First-principles data

crystal & symmetry & case & theory & atomic volume [Å3/atom] & experimental value \\
\hline
TiPbO$_{3}$ & Amm2, No. 38 & - & r2SCAN+rVV10 & 12.4 & TiPbO3 (P4mm): volume 12.62 Å³/atom (298 K, diffraction) \\
LaNH$_{2}$Te & Pnma, No. 62 & - & r2SCAN+rVV10 & 18.9 & - \\
MgCN$_{2}$ & R$\bar{3}$m, No. 166 & - & r2SCAN & 10.8 & - \\
NbSiSb & P4/nmm, No. 129 & - & r2SCAN & 18.3 & - \\
BiSnAsTe & R3m, No. 160 & - & rev-vdW-DF2 & 30.1 & - \\
ordered Sr$_{0.5}$Ca$_{0.5}$Tl$_{7}$ & P$\bar{6}$m2, No. 187 & - & r2SCAN & 29.9 & - \\
ilmenite-type MgSiO$_{3}$ & - & biaxially strained by -1.5% in the (0001) plane & PBEsol & 8.6 & unstrained MgSiO3 (R-3): volume 8.75 Å³/atom (diffraction) \\
ordered Zn$_{0.5}$Cd$_{0.5}$Se$_{0.5}$Te$_{0.5}$ & Pmm2, No. 25 & - & r2SCAN & 28.4 & - \\
ZnSiN$_{2}$ & R3m, No. 160 & biaxially strained by +1.5% in the (0001) plane & SevenNet-l3i5+D3(BJ) (machine-learned potential) & 10.7 & - \\
HfNF & Pmmn, No. 59 & - & r2SCAN+rVV10 & 12.9 & - \\
SnCs$_{2}$I$_{6}$ double perovskite & - & biaxially strained by -1% in the (001) plane & PBEsol & 42.6 & unstrained SnCs2I6 (Fm-3m): volume 43.67 Å³/atom (293 K, diffraction) \\
Rb2CaSnPo4 & Cmc21 & - & r2SCAN+rVV10 & 39.6 & - \\
ordered In$_{0.75}$Al$_{0.25}$Sb$_{0.5}$P$_{0.5}$ & Pmm2, No. 25 & - & MACE-MPA-0 (machine-learned potential) & 29.3 & - \\
Sn$_{3}$Se$_{2}$Br$_{2}$ & C2/m, No. 12 & - & r2SCAN+rVV10 & 31.0 & - \\
SnPbGeSi & Pmm2 & - & PET-OMAD-S (machine-learned potential) & 28.9 & - \\
Ga$_{4}$Ni$_{4}$Eu$_{3}$ & I$\bar{4}$3m, No. 217 & - & PBE & 19.0 & volume 19.21 Å³/atom (diffraction) \\